orthorhombic Lu2ScTaO7 in Ama2, No. 40 was studied in WC, where its reciprocal of the direction-averaged inverse hole effective mass equals 1.624 m₀.
tetragonal CuMnF4 in I4/mcm, No. 140 was studied in PBE, where its mass density equals 4.62 g/cm³, its decomposition energy (negative if stable) equals 103 meV per atom and its atomization energy per atom equals 3.92 eV atom⁻¹.
Within PBEsol, cubic molybdenum dihydride in Fm-3m, No. 225 is found to have an electron mean free path at 300 K of 3.129 nm.
orthorhombic Pd2Al in Pnma, No. 62 was studied in r²SCAN, where its mass density equals 9.26 g/cm³, its decomposition energy (negative if stable) equals -28 meV per atom, its atomization energy per atom equals 4.76 eV atom⁻¹ and its Fermi-level density of states equals 0.37 per eV per atom. As measured, it has a density of 9.339 g/cm³ (X-ray).
TmNi2Sn in Fm-3m was studied in r²SCAN, where its mean atomic volume equals 16.1 Å3/atom.
Within r²SCAN, hexagonal Rh3InSnSb in P-6m2, No. 187 is found to have a mass density of 9.45 g/cm³, an atomization energy per atom of 4.58 eV atom⁻¹ and a Fermi-level density of states of 0.29 per eV per atom.
trigonal Sr4C13P2 in P-3, No. 147 was studied in r2SCAN+rVV10, where its mass density equals 3.25 g/cm³, its decomposition energy (negative if stable) equals 8 meV per atom, its atomization energy per atom equals 6.48 eV atom⁻¹ and its Fermi-level density of states equals 0.20 per eV per atom.
zinc-blende boron antimonide was studied in AM05, where its ⟨ε∞⟩ equals 11.20, its orientationally averaged refractive index in the long-wavelength limit equals 3.346 and its refractive index difference ne − no equals 0.000.
Within HSE06, monoclinic bismuth sodium titanate in Pc, No. 7 is found to have a calculated direct band gap of 4.05 eV and a calculated band gap including spin-orbit coupling of 3.88 eV. Experimentally, Bi0.5Na0.5TiO3 (rhombohedral perovskite, R3c) has a band gap of 3.07 eV (powder, UV-vis absorption). Experimentally, Na0.5Bi0.5TiO3 (alloy, R3c) has an optical gap of 3.03 eV (ceramic, direct-gap Tauc extrapolation, UV-visible Tauc plot).
Within r2SCAN+rVV10, rhombohedral Pt2SeS3 in R-3m, No. 166 (remark: without LO-TO splitting) is found to have a highest phonon wavenumber at q = 0 (without LO–TO splitting) of 346 1/cm.
Within r2SCAN+rVV10, orthorhombic Sr2SnF6 in Cmcm, No. 63 is found to have a total magnetic moment per atom of 0.00 μB/atom.
tetragonal CsLiCdSe2 in I-4m2, No. 119 was studied in an optimally tuned hybrid (PBE-based), where its tuned short-range exact-exchange admixture equals 34.4 % and its spread Ω of the Wannier function used in the optimal tuning equals 2.75 Å².